Calculated properties

- ordered ZrTa₀.₅Nb₀.₅Ge (Immm, No. 71): r2SCAN meta-GGA free-carrier plasma frequency 4.3 eV, Fermi-surface rms of the electron group velocity 0.56 ×10⁶ m/s, density of states at the Fermi level for both spins 0.43 per eV per atom, λ_ep 0.30, transport electron-phonon coupling constant 0.31, λ_tr-weighted median phonon energy 19 meV
- Sc3NiPt2In3 (P-62m): PBEsol with spin–orbit coupling a-axis plasma energy 2.8 eV, ħω_p,c 4.7 eV
- Ru₅Si₃ (Pbam, No. 55): r2SCAN meta-GGA free-carrier plasma frequency 3.1 eV, Fermi-surface rms of the electron group velocity 0.26 ×10⁶ m/s, ħω_ln 16 meV, α²F(ω)/ω-weighted RMS phonon energy 21 meV, EPC constant λ × second moment of the phonon energy ⟨ω²⟩ 310 meV², phonon energy at which the cumulative electron-phonon coupling λ(ω) reaches half its total 17 meV
- ZrHf₂N₂ (R3̄m, No. 166): r2SCAN meta-GGA free-carrier plasma frequency 3.5 eV, Fermi-surface rms of the electron group velocity 0.50 ×10⁶ m/s, density of states at the Fermi level for both spins 0.26 per eV per atom, λ_ep 0.34, transport electron-phonon coupling constant 0.39, λ_tr-weighted median phonon energy 21 meV
- IrGe (Pnma, No. 62): r2SCAN meta-GGA free-carrier plasma frequency 5.1 eV, Fermi-surface rms of the electron group velocity 0.55 ×10⁶ m/s, density of states at the Fermi level for both spins 0.52 per eV per atom, λ_ep 0.82, transport electron-phonon coupling constant 0.82, λ_tr-weighted median phonon energy 8.5 meV; vs observed: electron–phonon coupling constant 0.78 (polycrystal, by McMillan's formula, McMillan formula from measured Tc and calorimetric Debye temperature)
- ScNi6P4 (P-6m2): r2SCAN meta-GGA free-carrier plasma frequency 3.3 eV, Fermi-surface rms of the electron group velocity 0.37 ×10⁶ m/s, ħω_ln 19 meV, α²F(ω)/ω-weighted RMS phonon energy 24 meV, EPC constant λ × second moment of the phonon energy ⟨ω²⟩ 190 meV², phonon energy at which the cumulative electron-phonon coupling λ(ω) reaches half its total 19 meV
- CuZr₃O (Cmcm, No. 63): r2SCAN meta-GGA free-carrier plasma frequency 3.1 eV, Fermi-surface rms of the electron group velocity 0.28 ×10⁶ m/s, ħω_ln 14 meV, α²F(ω)/ω-weighted RMS phonon energy 18 meV, EPC constant λ × second moment of the phonon energy ⟨ω²⟩ 230 meV², phonon energy at which the cumulative electron-phonon coupling λ(ω) reaches half its total 14 meV
- Rh₁₄Sr₅B₁₀ (Fmmm, No. 69): GGA-PBEsol free-carrier plasma frequency 2.4 eV, Fermi-surface rms of the electron group velocity 0.40 ×10⁶ m/s, density of states at the Fermi level for both spins 0.19 per eV per atom, λ_ep 0.16, transport electron-phonon coupling constant 0.14, λ_tr-weighted median phonon energy 22 meV
- CoTbSi₂ (Cmcm, No. 63): r2SCAN meta-GGA free-carrier plasma frequency 4.7 eV, Fermi-surface rms of the electron group velocity 0.57 ×10⁶ m/s, ħω_ln 18 meV, α²F(ω)/ω-weighted RMS phonon energy 24 meV, EPC constant λ × second moment of the phonon energy ⟨ω²⟩ 280 meV², phonon energy at which the cumulative electron-phonon coupling λ(ω) reaches half its total 16 meV
- NiSrSi₃ (I4mm, No. 107): r2SCAN meta-GGA a-axis plasma energy 5.3 eV, ħω_p,c 3.7 eV
- InPdY (P6̄2m, No. 189): r2SCAN meta-GGA free-carrier plasma frequency 3.8 eV, Fermi-surface rms of the electron group velocity 0.36 ×10⁶ m/s, ħω_ln 11 meV, α²F(ω)/ω-weighted RMS phonon energy 13 meV, EPC constant λ × second moment of the phonon energy ⟨ω²⟩ 130 meV², phonon energy at which the cumulative electron-phonon coupling λ(ω) reaches half its total 13 meV
- Sc₃As₂Se (Immm, No. 71): r2SCAN meta-GGA free-carrier plasma frequency 4.1 eV, Fermi-surface rms of the electron group velocity 0.66 ×10⁶ m/s, ħω_ln 23 meV, α²F(ω)/ω-weighted RMS phonon energy 25 meV, EPC constant λ × second moment of the phonon energy ⟨ω²⟩ 130 meV², phonon energy at which the cumulative electron-phonon coupling λ(ω) reaches half its total 26 meV
- WTa₃ (P4/mmm, No. 123): PBEsol with spin–orbit coupling free-carrier plasma frequency 8.1 eV, Fermi-surface rms of the electron group velocity 0.63 ×10⁶ m/s, density of states at the Fermi level for both spins 1.07 per eV per atom, λ_ep 0.64, transport electron-phonon coupling constant 0.61, λ_tr-weighted median phonon energy 15 meV
- ZrAs₂ (Pnma, No. 62): r2SCAN meta-GGA free-carrier plasma frequency 1.8 eV, Fermi-surface rms of the electron group velocity 0.45 ×10⁶ m/s, density of states at the Fermi level for both spins 0.12 per eV per atom, λ_ep 0.15, transport electron-phonon coupling constant 0.15, λ_tr-weighted median phonon energy 21 meV
- epsilon-SnCu₃ (Pmmn, No. 59): r2SCAN meta-GGA free-carrier plasma frequency 7.5 eV, Fermi-surface rms of the electron group velocity 1.10 ×10⁶ m/s, density of states at the Fermi level for both spins 0.25 per eV per atom, λ_ep 0.28, transport electron-phonon coupling constant 0.30, λ_tr-weighted median phonon energy 13 meV
- Co5Ge (Cmmm): GGA-PBEsol ħω_p (majority spin) 3.5 eV, majority-spin density of states at the Fermi level 0.28 per eV per atom, λ_ep for majority-spin carriers 0.16, majority-spin transport electron-phonon coupling constant 0.18, plasma frequency of the minority-spin carriers 2.5 eV, minority-spin density of states at the Fermi level 0.88 per eV per atom